Computed values

Q: What does r2SCAN+U give for the strontium cobalt oxide Sr2CoO4 (Cmce)?
A: The field gradient Vzz (Sr) is -1.18 ×10²¹ V/m², the field gradient's asymmetry (Sr) is 0.00, the quadrupole coupling size (Sr) is 8.73 MHz, the highest NQR line (Sr) is 1.45 MHz, the field gradient Vzz (Co) is 9.51 ×10²¹ V/m² and the field gradient's asymmetry (Co) is 0.35.

Q: What does GGA-PBEsol give for Au2SnGeTe4 (Fmm2) (on the lattice of Ag2SnGeTe4) (remark: without LO-TO splitting)?
A: The highest zone-center phonon is 207 cm⁻¹.

Experimentally, Cu5Si2S7 (Cc) has a volume of 17.54 Å³/atom (diffraction).
Q: What does r²SCAN give for Cu5Si2S7 (Cc)?
A: The volume is 17 Å³ per atom.

Q: What does HSE give for MgTeO4 (P21/c)?
A: The calculated least direct gap is 3.44 eV, the calculated band gap with spin-orbit coupling is 3.45 eV, the density is 5.38 g/cm³ and the energy above competing phases is -51 meV/atom.